First-principles data

r2SCAN+rVV10 gives tetragonal phosphonium bromide (PH$_{4}$Br) in P4/nmm, #129 an electron effective mass of 0.48 mₑ.

DFT (r2SCAN) gives monoclinic Sn$_{2}$PdNiTi$_{2}$ in Pm, #6 an electron effective mass of 0.96 mₑ.

r2SCAN+U predicts that trigonal NiBa$_{3}$Sb$_{2}$O$_{9}$ in P$\bar{3}$m1, #164 has an electron effective mass of 0.25 mₑ.

r2SCAN+rVV10 gives Mg2In2S5 in R3m an electron effective mass of 0.27 mₑ.

r2SCAN+U+rVV10 predicts that hexagonal NH$_{4}$MnBr$_{3}$ in P6$_{3}$, #173 has an electron effective mass of 0.92 mₑ.

r2SCAN+rVV10 gives triclinic C$_{26}$H$_{32}$F$_{2}$S$_{2}$ in P$\bar{1}$, #2 an electron effective mass of 3.80 mₑ.

TASK gives trigonal Al$_{2}$SrC$_{2}$ in P$\bar{3}$m1, #164 an electron effective mass of 0.35 mₑ.

mBJ gives ZnO in P3m1 an electron effective mass of 0.33 mₑ. In experiments on ZnO (P63mc), the electron mass is 0.3 m_e.

DFT (PBEsol) predicts that rhombohedral ZnSiS$_{3}$ in R$\bar{3}$, #148 has an electron effective mass of 0.47 mₑ.

r2SCAN+rVV10 gives orthorhombic TcCl$_{2}$F$_{2}$ in Immm, #71 an electron effective mass of 9.00 mₑ.

DFT (PBEsol) gives monoclinic Al$_{2}$Si$_{2}$O$_{7}$ in P2$_{1}$/m, #11 an electron effective mass of 0.42 mₑ.

DFT (r2SCAN) predicts that monoclinic NpScBa$_{2}$O$_{6}$ in C2/m, #12 has an electron effective mass of 3.50 mₑ.